{"formula": "Sr2MnAlO5", "sg": "Ima2", "xc": "r2SCAN+U", "crystal density [g cm⁻³]": 4.75}
{"formula": "CaAl2Te4", "sg": "R-3m", "xc": "r2SCAN+rVV10", "crystal density [g cm⁻³]": 4.37, "E_compound − E_competing phases [meV/atom]": 73, "cohesive energy [eV/atom]": 3.67}
{"formula": "Li3Ag3Pb2", "sg": "R3m", "xc": "DFT (r2SCAN)", "magnetization M [μB/atom]": 0.0}
{"formula": "CFI2(CH3) structure", "xc": "VASP (PBE-MBD)", "E_lat [kJ/mol]": 51.4}
{"formula": "Ir3FeMn4", "sg": "P4/mmm", "xc": "DFT (r2SCAN)", "remark": "the magnetic order is undecided", "magnetization M [μB/atom]": 0.3}
{"formula": "monazite-type LaAsO4", "sg": "P2_1/c", "xc": "DFT (r2SCAN)", "computed smallest direct gap [eV]": 5.26}
{"formula": "Zn2CaP2", "sg": "P-3m1", "case": "P = 5 GPa", "xc": "DFT (LDA)", "atomic volume [Å3/atom]": 17, "expt.": "Zn2CaP2 (P-3m1) at ambient pressure: volume 19.31 Å³/atom (diffraction)"}
{"formula": "β-cristobalite SiO2", "sg": "I-42d", "case": "P = 4 GPa", "xc": "mBJ", "CBM effective mass [mₑ]": 0.60, "expt.": "SiO2 (amorphous): electron mass 0.5 m_e (film, tunnelling effective mass, thermally grown thin oxide, Fowler-Nordheim tunnelling)"}
{"formula": "K2BaTa2O7", "sg": "I4/mmm", "xc": "hybrid DFT (HSE06)", "computed band gap E_g [eV]": 3.6}
{"formula": "antifluorite K2O", "sg": "Fm-3m", "xc": "hybrid DFT (HSE06)", "computed smallest direct gap [eV]": 3.58, "crystal density [g cm⁻³]": 2.39, "expt.": "density 2.3 g/cm³ (298 K)"}
{"formula": "Al5Pt", "sg": "P4/mmm", "xc": "DFT (r2SCAN)", "atomic volume [Å3/atom]": 15}
{"formula": "InZn2LiSe4", "sg": "Pmn2_1", "xc": "DFT (r2SCAN)", "computed smallest direct gap [eV]": 1.99}
{"formula": "Rb3BP2", "sg": "C2/c", "xc": "r2SCAN+rVV10", "Fröhlich α_h": 5.03, "large hole polaron binding energy [meV]": 117.0, "mean LO-phonon energy E_LO [meV]": 22, "ε_static (polaron model input)": 7.8}
{"formula": "As2Se3", "sg": "R-3m", "case": "2D form, 3-layer", "xc": "PET-OMat-S+D3(BJ) (machine-learned potential)", "energy of cleavage [J/m^2]": 0.4}
{"formula": "Cr3Si-type PtMo3", "xc": "PBEsol with the coupling to phonons", "electronic specific heat coefficient γ [mJ/(mol K²)]": 18.81}
{"formula": "SbPO2F4", "sg": "C2", "xc": "r2SCAN+D4", "E_compound − E_competing phases [meV/atom]": -14}